Simulation summary

* Ca8Pd2Al in C2/m: r2SCAN shortest Ca–Pd bond length 3.02 Å, shortest Ca–Al bond length 3.26 Å
* monoclinic Li2Ni3O5 in C2/m: r2SCAN+U E_f -1.43 eV atom⁻¹
* Ti7Cl16 in P21/c: r2SCAN+U elastic constant C44 12.2 GPa, elastic constant C55 13.1 GPa, elastic constant C66 8.4 GPa, elastic constant C15 -1.1 GPa, elastic constant C25 -1.5 GPa, elastic constant C35 -4.0 GPa
* trigonal SrYAgCl6 in P-31c: r2SCAN+rVV10 average partial charge on silver by Bader partitioning 0.63 e, average partial charge on strontium by Bader partitioning 1.65 e, average partial charge on yttrium by Bader partitioning 2.20 e, average partial charge on chlorine by Bader partitioning -0.75 e
* monolayer BiOI on Pt(110): r2SCAN+rVV10 with HSE06 band edges (remark: this method failed a lab check: a barrier's change between two contacts, against spectra) barrier height ΦBp 2.388 eV
* I4/m Zr5Te4(100) on P63/mmc BN(0001): r2SCAN+rVV10 with HSE06 band edges (remark: this method failed a lab check: a barrier's change between two metals on one substrate) barrier height ΦBn 2.23 eV, barrier height ΦBp 3.29 eV
* orthorhombic BaCdO2(001) surface in Pnma: the study of adsorption in HSE06+D4 (starting from r2SCAN's structures) ΔE_ads of F (HSE06-D4) 0.448 eV
* rhombohedral CaPd4AuSn2 in R-3m: r2SCAN E_f -0.53 eV atom⁻¹
* Ca3Ir4Ge4 in Immm: r2SCAN computed band gap with SOC 0.00 eV [measured: Ca3Ir4Ge4 (I-43m): band gap = 0 eV (a metal, no gap)]
* orthorhombic Y3Ni3Ir in Cmcm, recoil-free γ-ray resonance absorption by iridium-193: r2SCAN δ(Ir) relative to metallic Ir 1.47 mm/s
* NaSnClF2 in P21/m: r2SCAN shifted to the HSE06 gap principal refractive index at 589 nm (39° from a) 1.76, refractive index along the b axis at 589 nm 1.89, refractive index at 589 nm at 29° to the c axis 1.89
* AgCuIn2Se4 in I-42m: r2SCAN+rVV10 real permittivity ε′ at 633 nm 7.3, imaginary part of the dielectric function at 633 nm 5.3
* tetragonal TaRh2(001) surface in I4_1/amd, slab thickness = 12.0 Å: optB86b-vdW density of states within about 0.2 eV of the Fermi energy 0.588 states/eV per atom
* orthorhombic PbSbO2I in Cmcm: r2SCAN energy above the convex hull 0.0 meV per atom, cohesive energy (E_coh) 3.69 eV atom⁻¹, D_calc 7.29 g/cc, ΔHf (incl. SOC) -1.151 eV atom⁻¹
* sulvanite (Cu3VS4), S monovacancy (v_S), under the most favorable growth conditions for the defect: r2SCAN with HSE06 band edges (remark: further charges may be stable) energy of formation for net charge +1 with the electron chemical potential at the VBM 1.70 eV, energy of formation for net charge 0 with the electron chemical potential at the VBM 2.62 eV
* rhombohedral NdZnPO in R-3m, 300 K: r2SCAN phonon frequency at which cumulative κ_lat reaches 50% of the total 52 cm-1, phonon frequency at which cumulative κ_lat reaches 90% of the total 117 cm-1